DFT results

1. ErCr4Al8 (I4/mmm): PBEsol bulk modulus B 103 GPa
2. UIrGe (Pnma): r2SCAN bulk modulus B 155 GPa
3. Mg2Ni3Ir (R-3m): r2SCAN bulk modulus B 153 GPa
4. AlBS3 (Cmc21): r²SCAN+rVV10 bulk modulus B 51 GPa
5. Y2ZrO5 (Pnma): r2SCAN bulk modulus B 187 GPa
6. HfZr2PdCu2Al3 (Amm2): r2SCAN bulk modulus B 140 GPa
7. K2Ca2SbBi (P4mm): r2SCAN bulk modulus B 19 GPa
8. YScAu2Ge2 (P3m1): PBEsol bulk modulus B 109 GPa
9. Hf4Fe3Ru (P4/mmm): r2SCAN bulk modulus B 170 GPa
10. MnCo7 (I4/mmm): PET-OMat-S (machine-learned potential) bulk modulus B 169 GPa
11. Ir2In3 (P-3m1): MACE-MPA-0 (machine-learned potential) bulk modulus B 119 GPa
12. InSnAs (Imm2): r²SCAN+rVV10 bulk modulus B 52 GPa
13. Pb2Mn2CrO9 (P-1): r²SCAN+U bulk modulus B 68 GPa
14. TaVB (Pnma): r2SCAN bulk modulus B 261 GPa
15. AlTa2O6 (Cmmm): r2SCAN bulk modulus B 254 GPa
16. C14H30N4O10 (P-1): r²SCAN+rVV10 bulk modulus B 19 GPa
17. ordered YCuGe0.5Sn0.5 (P-6m2): PBEsol bulk modulus B 90 GPa
18. CaTeF6 (Fm-3m): r2SCAN bulk modulus B 57 GPa
19. ordered Hf0.5Zr0.5VSi (I4mm): PET-MAD-S 1.6 (machine-learned potential) bulk modulus B 143 GPa
20. Rb2AgCl3 (Pnma): r²SCAN+rVV10 bulk modulus B 21 GPa [experiment: bulk modulus 19.5 GPa (single crystal, 293 K, single-crystal X-ray diffraction in a diamond anvil cell)]
21. CaY4Pt5 (P4/mmm): r2SCAN bulk modulus B 104 GPa
22. Pt5Pd3 (R-3m): PBEsol bulk modulus B 259 GPa
23. FePd6Ag (Fm-3m): r2SCAN bulk modulus B 173 GPa
24. Nb6RhPt (Pm-3): LDA bulk modulus B 233 GPa